{"formula": "stannite Cu2CdSnSe4", "sg": "I-42m", "case": "-3.6% biaxial strain in the (100) plane", "xc": "CHGNet 0.3.0 (machine-learned potential)", "V/N [Å3/atom]": 25.1, "experimental value": "unstrained Cu2CdSnSe4 (I-42m): volume 24.26 Å³/atom (diffraction)"}
{"formula": "tetragonal Ca2RhCuN", "sg": "P4/mmm", "xc": "r²SCAN", "V/N [Å3/atom]": 18.5}